Calculated properties

Formula & Symmetry & System & observed & Method & Remark & Result \\
\hline
NiPdIrO6 & P-31c & - & - & r²SCAN+U & - & energy above the hull (EAH) 85 meV/atom; ρ 7.87 g/cc; energy of formation including the spin-orbit interaction -0.784 eV/atom \\
Cu2O & Pn-3m & - & volume 12.96 Å³/atom (diffraction) & r²SCAN+rVV10 & - & mean atomic volume 13 Å^3/atom \\
Sc2CuSe & Cmcm & - & - & r2SCAN meta-GGA & - & interband contribution to ε$_2$ at 3 eV 6.6; interband contribution to ε$_2$ at 5 eV 6.7 \\
LaPdGa$_3$ & I$\bar{4}$m2, #119 & - & - & r2SCAN meta-GGA & - & average volume of lanthanum atoms by Bader partitioning 22.5 Å^3; average volume of palladium atoms by Bader partitioning 21.5 Å^3; average volume of gallium atoms by Bader partitioning 18.1 Å^3 \\
SrAgAs & P63/mmc & electrons & - & HSE06 + SOC & - & Seebeck coefficient α for a doping density of 1e+18/cm³ at 900 K -195 μV K⁻¹; Seebeck coefficient α for a doping density of 1e+19/cm³ at 900 K -190 μV K⁻¹; Seebeck coefficient α for a doping density of 1e+20/cm³ at 900 K -166 μV K⁻¹ \\
Ca$_2$Ir$_4$CdSi$_3$ & P$\bar{4}$m2, #115 & - & - & SevenNet-l3i5 (machine-learned potential) & - & lowest zone-center optical phonon frequency (negative if imaginary) 29.67 1/cm \\
Ag$_2$PHSe$_4$ & P1, #1 & - & - & r2SCAN meta-GGA & - & energy above the hull (EAH) 18 meV/atom; cohesive energy 2.81 eV/atom; ρ 5.12 g/cc \\
MgNi4Ga3 & R-3m & In substituting for Ga (8-fold site), 1 in 12 & - & optPBE-vdW & - & DOS within ~0.4 eV of E$_F$ 0.506 states/eV per atom \\
La$_2$Si$_2$O$_7$ (100)/BaAgSb (0001) heterojunction & - & - & - & r²SCAN+rVV10 with HSE06 band edges & - & ΔE$_v$ (La$_2$Si$_2$O$_7$ relative to BaAgSb) -5.11 eV; ΔE$_c$ (La$_2$Si$_2$O$_7$ relative to BaAgSb) 1.49 eV \\
Ca2PdPt2 & Immm & - & - & r2SCAN meta-GGA & metallic, and in good metals electrons carry most of the heat & electronic contribution to the thermal conductivity at 300 K (Wiedemann–Franz law) 43 W/m·K; bulk/shear modulus ratio 2.75; longitudinal wave velocity 3.98 km s⁻¹; S-wave velocity V$_S$ 1.97 km s⁻¹; average elastic wave velocity v$_m$ 2.21 km s⁻¹; characteristic Debye temperature Θ 239 K; minimal lattice thermal conductivity (k$_{min}$) 0.58 W/m·K \\
Hf3NbPd8 & C2/m & on the lattice of NbV3Pd8 & - & r2SCAN meta-GGA & - & lowest zone-center optical phonon frequency (negative if imaginary) 98.89 1/cm \\
H$_{14}$SiC$_4$N$_2$F$_6$ & P$\bar{1}$, #2 & - & - & DD-r²SCANH & - & calculated band gap 12.1 eV \\